Simulation summary

* rhombohedral YOF(01$\bar{1}$2), terminated by OF over Y, from the bulk band edges: hybrid DFT (HSE06) CBM depth below vacuum 0.92 eV
* Ru3AsP (space group P3m1), 1 + 1 superlattice: hybrid DFT (HSE06) density of states within about 0.4 eV of the Fermi energy 0.380 states/eV per atom
* ordered Hg$_{0.125}$Cd$_{0.875}$Te (space group F$\bar{4}$3m, No. 216), H$_{\mathrm{i}}$ center: hybrid DFT (HSE06) (remark: further charges may be stable) (+/-) CTL above the VBM 1.25 eV, (+/-) CTL below the CBM 0.03 eV
* non-crystalline zirconium-oxygen (33.3 at.% Zr and 66.7 at.% O), As$_{\mathrm{O}}$ center, mean over sites: hybrid DFT (HSE06) (remark: this method missed its lab check; a learned potential made the glass; only 3 of 6 sites gave a value) E$_t$ − E$_V$, vertical transition +1 → 0 5.01 eV, vertical transition level (+1 → 0), depth below the conduction band minimum 0.25 eV
* rhombohedral B$_4$C: r²SCAN with spin–orbit coupling S$_{undoped}$(900 K) 356 uV/K
* Cr$_2$Pd$_6$Pt (space group Fmmm, No. 69): DFT (r2SCAN) Cr–Pd nearest-neighbor distance 2.69 Å, Pd–Pt nearest-neighbor distance 2.72 Å
* B-type Sc2O3 (space group C2/m), C on O's site, site 2a at 0 0 0: r²SCAN with HSE06 band edges (remark: further charges may be stable) unpaired-electron count n$_{unp}$ at a net charge of +4 0.00, unpaired-electron count n$_{unp}$ at a net charge of +3 1, unpaired-electron count n$_{unp}$ at a net charge of +2 2, unpaired-electron count n$_{unp}$ at a net charge of +1 1, unpaired-electron count n$_{unp}$ at a net charge of -1 1
* Mg$_5$CuAg$_4$ (space group P4/mmm, No. 123): DFT (r2SCAN) 3d-projected electron count per Cu site in the occupied bands 9.9, occupied Cu 3d band center relative to the Fermi level -3.06 eV, 4d-projected electron count per Ag site in the occupied bands 9.9, occupied Ag 4d band center relative to the Fermi level -5.41 eV
* β-TeO$_2$ (space group Pbca, No. 61), -1.5% biaxial strain in the (001) plane: RS-DDH computed E$_g$^dir 3.816 eV [expt.: unstrained TeO2 (Pbca): optical gap = 3.7 eV (optical absorption)]
* Ga$_2$B$_3$NSb$_4$ (space group R3m, No. 160): DFT (PBEsol) computed band gap E$_g$ 0.00 eV
* C$_{18}$H$_{20}$CuN$_4$O$_6$ (space group P$\bar{1}$, No. 2): r²SCAN with spin–orbit coupling Cu orbital moment for magnetization along [1 −0.30 −0.88] 0.022 Bohr magnetons, Cu orbital moment for magnetization along [0.83 1 −0.05] 0.022 Bohr magnetons
* YScSi$_4$CN$_6$ (space group P6$_3$mc, No. 186): DFT (r2SCAN) max. electronic part of the linear EO coefficient r 1.43 pm/V
* C$_{10}$H$_9$Cl$_2$NO$_3$ (space group P$\bar{1}$, No. 2): r²SCAN+rVV10 EFG tensor eigenvalue V$_{zz}$ for N -2.19 ×10²¹ V/m², EFG asymmetry parameter η at the N site 0.33, magnitude of the N quadrupole coupling constant 1.08 MHz, highest NQR transition frequency for N 0.902 MHz
* Ba$_2$CdBiAs (space group Cmc2$_1$, No. 36): r²SCAN+rVV10 5p-projected electron count per Ba site in the occupied bands 6.0, VBM-referenced center of mass of the occupied Ba 5p partial DOS -13.59 eV, 4d-projected electron count per Cd site in the occupied bands 10, VBM-referenced center of mass of the occupied Cd 4d partial DOS -8.89 eV, 6s-projected electron count per Bi site in the occupied bands 1.8, VBM-referenced center of mass of the occupied Bi 6s partial DOS -10.11 eV
* Ge2OF5 (space group C2/m), holes: r²SCAN with spin–orbit coupling S at carrier concentration 1e+18 cm⁻³ and T = 600 K 775 uV/K, S at carrier concentration 1e+19 cm⁻³ and T = 600 K 576 uV/K, S at carrier concentration 1e+20 cm⁻³ and T = 600 K 377 uV/K, S at carrier concentration 1e+21 cm⁻³ and T = 600 K 175 uV/K
* rock-salt TiC (space group Fm$\bar{3}$m, No. 225), +1.5% uniaxial strain along [001], other dimensions held: HSE03 density of states within about 0.2 eV of the Fermi energy 0.105 states/eV per atom, strain-induced change in total energy 3.604 meV atom⁻¹, uniaxial tensile stress (negative in compression) 7.593 GPa
* CdZn4Te4S (space group Imm2): r²SCAN with spin–orbit coupling S$_{undoped}$(900 K) -476 uV/K
* TiMo$_3$Si$_2$C$_6$ (space group P3m1, No. 156), -1.5% uniaxial strain along [0001]: hybrid DFT (HSE06) density of states within about 0.4 eV of the Fermi energy 0.306 states/eV per atom, strain-induced change in total energy 2.936 meV atom⁻¹, uniaxial tensile stress (negative in compression) -5.291 GPa
* MgCoCrO4 (space group Imma, no. 74): r²SCAN+U computed E$_g$^dir 2.17 eV
* BaSc$_2$Te$_4$ (space group Pnma, No. 62), Ba$_{\mathrm{Sc}}$ center, site 4c at 0.06 0.25 0.39, in the growth that favours it most: r²SCAN+rVV10 with HSE06 band edges formation energy (E$_F$ = E$_g$/2) 1.23 eV
* RbTaTeO$_6$ (space group Imma, No. 74): DFT (r2SCAN) EFG tensor eigenvalue V$_{zz}$ for Rb 0.47 ×10²¹ V/m², EFG asymmetry parameter η at the Rb site 0.28, magnitude of the Rb quadrupole coupling constant 1.51 MHz, highest NQR transition frequency for Rb 0.762 MHz, EFG tensor eigenvalue V$_{zz}$ for Ta -20.4 ×10²¹ V/m², EFG asymmetry parameter η at the Ta site 0.47
* Cd$_2$ZnPuO$_6$ (space group R3, No. 146): DFT (r2SCAN) computed E$_g$^dir 0.91 eV, computed electronic band gap E$_g$ with SOC included 1.30 eV
* SrGa$_2$Al$_2$ (space group P4/nmm, No. 129): DFT (r2SCAN) Bader volume averaged over Sr sites 19.3 Å^3, Bader volume averaged over Ga sites 29.0 Å^3, Bader volume averaged over Al sites 14.4 Å^3
* Zr$_2$MnFeRu$_4$ (space group I4/mmm, No. 139): DFT (PBEsol) enthalpy of formation -0.18 eV/atom